Computed values

Q: What does r2SCAN give for Ge₂O₇Y₂ (space group P-1)?
A: The volume is 12.8 Å³/atom.
As measured, Ge2O7Y2 (P43212) has a volume of 13.01 Å³/atom (295 K, diffraction).

Q: What does LDA give for Al₅AsInSb₅ (space group P3m1) (+1.5% isotropic strain within the (11-20) plane)?
A: The volume is 28.8 Å³/atom.

Task: estimate the SCAN+rVV10 result for Na₂O₆TeTi (space group R3).
Answer: volume 12.1 Å³/atom

Task: estimate the PET-OMat-S (machine-learned potential) result for V4Fe3W (space group Im-3m).
Answer: volume 12.7 Å³/atom

Task: estimate the r²SCAN+rVV10 result for Bi₃InSe₆ (space group R3m).
Answer: volume 28.1 Å³/atom

Task: estimate the r2SCAN result for the random-alloy phase of BaₓSr₁₋ₓCu₂O₂ (x = 0.875) (space group I4₁/amd).
Answer: volume 16.2 Å³/atom

Q: What does SG4 give for Al3NAs2 (space group P3m1)?
A: The volume is 18.2 Å³/atom.

Q: What does r2SCAN give for Bi₇Cs₃O₉Te₃ (space group P6₃)?
A: The volume is 29.6 Å³/atom.

Q: What does r2SCAN give for gamma-InSe (space group R3m)?
A: The volume is 30.8 Å³/atom.

Task: estimate the r2SCAN result for LaNiAl (space group P-62m) (+0.8% biaxial strain in the (0001) plane).
Answer: volume 20.2 Å³/atom

Q: What does PBEsol give for AsLa₂N (space group R-3m)?
A: The volume is 22.8 Å³/atom.

Task: estimate the PBEsol result for Ag₂Co₂Ir₃ (space group Cm) (+0.8% isotropic strain within the (001) plane).
Answer: volume 13.9 Å³/atom

Q: What does r2SCAN give for AlNi₄Si₃Y₂ (space group P-4m2)?
A: The volume is 15.0 Å³/atom.

Q: What does r²SCAN+rVV10 give for CuIn₂S₂Se₂ (space group C2)?
A: The volume is 24.3 Å³/atom.

Task: estimate the CHGNet 0.3.0+D3(BJ) (machine-learned potential) result for Al₃GaN₄ (space group R3m).
Answer: volume 10.7 Å³/atom

Task: estimate the r2SCAN result for CeLi₂N₂ (space group P-3m1).
Answer: volume 12.0 Å³/atom